{"formula": "trigonal Au6In2Sb", "sg": "P-3m1, No. 164", "case": "Sb-121 Mossbauer data", "xc": "r²SCAN", "Sb IS vs. InSb [mm/s]": -2.58}
{"formula": "monoclinic BaCa5Te6", "sg": "C2/m, No. 12", "case": "Mn at the Ca position, site 2d at 0 0.5 0.5, in the growth that favours it most", "xc": "r2SCAN+rVV10 with HSE06 band edges", "defect formation energy at the valence band maximum (q = -1) [eV]": 3.15}
{"formula": "cubic Ba2AgIrO6", "sg": "Fm-3m, No. 225", "xc": "r²SCAN", "C_abs/V of a small sphere in water (400–700 nm) [μm²/μm³]": 18, "C_abs/V of a small sphere in water (700–1350 nm) [μm²/μm³]": 16}
{"formula": "rokühnite (H4FeO2Cl2)", "xc": "r²SCAN", "a-axis length [angstrom]": 7.189, "lattice constant c [angstrom]": 3.584, "theoretical density [g/cm³]": 2.449, "mean distance to the closest neighbouring atom [angstrom]": 1.376, "lattice angle β of the conventional cell [deg]": 97.38, "shortest Fe nearest-neighbour distance [angstrom]": 2.071, "expt.": "a = 7.352, b = 8.561, c = 3.637 Å (298 K, X-ray powder diffraction, on the paper's own axes), density = 2.36 g/cm³ (monoclinic)"}
{"formula": "tetragonal LaRh2Pt5Al4", "sg": "I4/mmm, No. 139", "xc": "r²SCAN", "theoretical density [g/cm³]": 12.74, "cohesive energy [eV atom⁻¹]": 5.88, "DOS at EF [per eV per atom]": 0.17}
{"formula": "tetragonal Tl5Sn3", "sg": "P4/mmm, No. 123", "xc": "GGA-PBEsol", "softest optical mode frequency at q = 0 (negative if unstable) [cm^-1]": 13.33}
{"formula": "orthorhombic ScAuGa2", "sg": "Cmcm, No. 63", "xc": "r²SCAN", "Bader partial charge averaged over Sc sites [e]": 1.56, "Bader partial charge averaged over Au sites [e]": -1.43, "Bader partial charge averaged over Ga sites [e]": -0.07}
{"formula": "monoclinic BiIn3S4", "sg": "Cc, No. 9", "xc": "r2SCAN and r2SCAN+rVV10", "largest ωLO among the polar modes [cm^-1]": 315}
{"formula": "Ca5Al2Sb6", "sg": "Pbam", "case": "Ge on Sb's site, site 4h at 0.02 0.4 0.5", "xc": "r2SCAN+rVV10 with HSE06 band edges", "remark": "further charges may be stable", "(-/0) thermodynamic transition level above the valence band edge [eV]": 0.24, "(-/0) thermodynamic transition level below the conduction band edge [eV]": 0.39}
{"formula": "tetragonal La2MnZn3Ge4", "sg": "P-4m2, No. 115", "xc": "r²SCAN", "plasma energy ħω_p [eV]": 3.22, "root mean square (RMS) electron velocity on the Fermi surface [×10⁵ m/s]": 4.51, "product of resistivity and mean free path [×10⁻¹⁶ Ω m²]": 25.7, "minimum plasma frequency [eV]": 1.39, "highest plasma frequency ωp in any direction [eV]": 3.82, "ρλ along the most favorable axis [×10⁻¹⁶ Ω m²]": 19.3}
{"formula": "triclinic C16H17ClO4", "sg": "P-1, No. 2", "xc": "r2SCAN+rVV10", "electron effective mass mn* (density of states) [m₀]": 6.9, "effective density of states in the conduction band at 300 K [cm⁻³]": 4.5e+20, "energy distance from the lowest conduction band to the next [eV]": 0.01, "effective hole mass [m₀]": 17, "hole density-of-states effective mass [m₀]": 11, "hole effective density of states (Nv) at 300 K [cm⁻³]": 9e+20}
{"formula": "AlB2-type vanadium diboride", "xc": "r²SCAN", "visible transmittance T_vis at a film thickness of 10 nm [%]": 31, "hyperbolic bandwidth [eV]": 0.00, "mean imaginary part of the interband dielectric function from 800 to 2500 nm": 36}
{"formula": "BN(0001) (P63/mmc) on CaHI(001) (P4/nmm)", "xc": "r2SCAN+rVV10", "work of interfacial separation [J/m^2]": 0.26, "shortest interatomic distance across the interface [angstrom]": 3.60, "interface dipole [eV]": -0.22}
{"formula": "MgAgCu2", "sg": "I-4m2", "xc": "EAM (force field)", "volume per atom [A^3/atom]": 16.0}
{"formula": "monoclinic C6H6IP", "sg": "P21/m, No. 11", "case": "at 2 GPa", "xc": "HSE06+D3", "calculated bandgap energy [eV]": 3.19}
{"formula": "inverse perovskite Sc3InN", "xc": "rev-vdW-DF2", "B0 [GPa]": 109}